{"compound": "Sc2O2Te", "space_group": "P-3m1, No. 164", "system": "temperature: 300", "method": "Boltzmann equation in r2SCAN", "remark": "without scattering by electrons", "mean lattice thermal conductivity in r2SCAN at 300 K [W/(m K)]": 8.2, "lattice thermal conductivity in its worst direction at 300 K by the Boltzmann equation in r2SCAN [W/(m K)]": 6.80, "ratio of the best direction's lattice thermal conductivity to the worst's at 300 K by the Boltzmann equation in r2SCAN": 1.32}
{"compound": "intermetallic YScNi10", "space_group": "Pmmm, No. 47", "method": "r2SCAN + SOC", "orbital moments (spins along a, Sc) [μB]": -0.003, "orbital moments (spins along b, Sc) [μB]": -0.003}
{"compound": "Mg2Au3Ga", "space_group": "P-3m1", "method": "r²SCAN", "bulk modulus [GPa]": 97}
{"compound": "HoMoB4", "space_group": "Pbam", "method": "r²SCAN", "volume [Å³/atom]": 10.5}
{"compound": "intermetallic MgSc2In", "space_group": "Cmcm, No. 63", "system": "neutral Mg vacancy (VMg), relative to the pure elements, supercell of 32 atoms", "method": "GGA-PBEsol", "formation energy [eV]": 1.49}
{"compound": "geikielite (MgTiO3)", "space_group": "R-3", "system": "-1.2% uniaxial strain along [1-100]", "experiment": "unstrained MgTiO3 (R-3): highest zone-centre phonon 714 cm⁻¹ (powder, 293 K, Raman spectroscopy)", "method": "GGA-PBEsol", "remark": "without LO-TO splitting", "highest zone-center phonon [cm-1]": 707}
{"compound": "DyPS4", "space_group": "I41/acd, No. 142", "system": "H interstitial (H_i), at the defect's most favorable μ limit", "method": "r2SCAN with HSE06 band edges", "formation energy with Fermi level in mid gap [eV]": 1.28}
{"compound": "intermetallic Rh3PdAl4", "space_group": "P4/mmm, No. 123", "method": "r²SCAN", "permittivity at 633 nm (ε1)": -4.0, "permittivity at 633 nm (ε2)": 11}
{"compound": "Mn3Pb", "space_group": "P4mm", "method": "HSE06", "elastic constant C33 [GPa]": 106.2, "elastic constant C44 [GPa]": 35.79, "highest zone-centre vibration of the computed cell [cm⁻¹]": 179.2, "largest spin moment on one atom [μB]": 4.506, "Poisson's ratio (Hill average)": 0.239, "longitudinal speed of sound in a polycrystal [km/s]": 3.654}
{"compound": "francium lithium lanthanum oxide FrLiLa2O4", "space_group": "Cmcm, No. 63", "method": "r2SCAN + SOC", "valence spin splitting [meV]": 0.00, "valence spin splitting coefficient α [eV Å]": 0.00, "conduction spin splitting [meV]": 0.00, "conduction spin splitting coefficient α [eV Å]": 0.00}
{"compound": "Cs4AuHCl2", "space_group": "P2/m", "method": "r2SCAN+rVV10", "electrons per atom (filled shells, Cl 3p)": 5.8, "band centre from the valence band top (filled shells, Cl 3p) [eV]": -2.55}
{"compound": "intermetallic Rh2InSn", "space_group": "P4/mmm, No. 123", "method": "LAK", "density of states within about 0.2 eV of the Fermi level [states/eV per atom]": 0.499}